DFT results

According to optB88-vdW+U, trigonal SrCuO6I [P312] (+0.75% uniaxial strain along [1-100]) has a largest spin moment on one atom of 0.898 μB.
According to r²SCAN+rVV10, WMoS4 [P-3m1] has a formation energy of -0.95 eV/atom.
According to r²SCAN, rhombohedral intermetallic Sc4Co2RuGa [R-3m] has a mean Bader basin volume (Sc) of 10.9 Å³, a mean Bader basin volume (Co) of 20.2 Å³, a mean Bader basin volume (Ru) of 25.7 Å³ and a mean Bader basin volume (Ga) of 24.2 Å³.
According to r²SCAN, monoclinic Sr3Au2Ge2 (strontium gold germanide) [C2/m] has a permittivity at 633 nm (ε1) of 6.2 and a permittivity at 633 nm (ε2) of 12.
At the GGA-PBEsol level, rhombohedral Sr4N2BrI [R-3m] (remark: without LO-TO splitting) shows a highest zone-center phonon of 421 cm-1.
According to r²SCAN+SOC, monoclinic CsAu(NH3) [C2/c] (remark: The undoped crystal's own electrons and holes change the coefficient by 10 μV/K or more up to 10¹⁸ per cm³ at 900 K, and the second set's often at heavier doping and lower temperature too. Those values hang on the gap, and on giving electrons and holes the same relaxation time. r2SCAN usually makes a gap too narrow. HSE06 gives these bands a gap of 1.08 eV) has a undoped conductivity over relaxation time (600 K) of 0.00035 ×10¹⁸ per Ω m s and a undoped conductivity over relaxation time (900 K) of 0.017 ×10¹⁸ per Ω m s.
At the r²SCAN+D3(BJ)-ATM level, double perovskite K2LiAlH6 (-0.8% biaxial strain in the (001) plane) shows a lowest optical phonon at the zone centre (negative if imaginary) of 159.7 cm⁻¹, a mean electronic relative permittivity of 3.293, a long-wavelength refractive index (mean over directions) of 1.815 and a birefringence (extraordinary less ordinary index) of 0.007.
According to r²SCAN+D3(BJ), rhombohedral BSe (boron monoselenide) [R-3m] (-0.8% biaxial strain in the (0001) plane) (remark: without LO-TO splitting) has a highest zone-center phonon of 1046 cm-1.
At the r²SCAN+U shifted to the HSE06 gap level, monoclinic NiMnO(BO3) [Pc] shows a refractive index at 589 nm (at 26° from a) of 2.03, a refractive index at 589 nm (at 29° from c) of 2.27 and a refractive index at 589 nm (along b) of 2.35.
At the a hybrid's calculation of manganese's light (HSE06 ΔSCF on r²SCAN+U's structure, scaled to measurement) level, triclinic Mg5Cd3Hf3SnO16 [P1] shows an energy of Mn²⁺'s emission of 2.43 eV.
At the r²SCAN+rVV10 with HSE06 band edges level, a CuAlS2(101)/KBr(110) junction, coincidence cell 2 shows a valence offset (film less substrate) of 2.06 eV and a conduction offset (film less substrate) of -0.323 eV.
According to r²SCAN, monoclinic intermetallic Sr3CaAg4 [Pm] has a plasma frequency of 3.27 eV, a rms Fermi velocity of 4.74 ×10⁵ m/s, a resistivity times mean free path of 23.7 ×10⁻¹⁶ Ω m², a lowest plasma frequency of 2.83 eV, a highest plasma frequency of 3.89 eV and a resistivity times mean free path along best axis of 17.8 ×10⁻¹⁶ Ω m².
According to r²SCAN+rVV10, rhombohedral K4CeBi3S8 (potassium cerium bismuth sulfide) [R-3m] has a magnetisation of 0.027 T.
At the r²SCAN+rVV10 level, YPt2(110)/Li3Sb(110), coincidence cell 3 shows a shortest distance across of 2.52 Å and an interface dipole of 0.247 eV.
At the r²SCAN with HSE06 band edges level, an Al substitutional on Si (AlSi) in beta-NaFeO2-type magnesium silicon nitride (remark: further charges may be stable) shows an emission width at 300 K (electron capture at charge 0) of 0.59 eV.
At the r²SCAN level, Ni6PdPt [P4/mmm] shows a volume of 11.8 Å³/atom.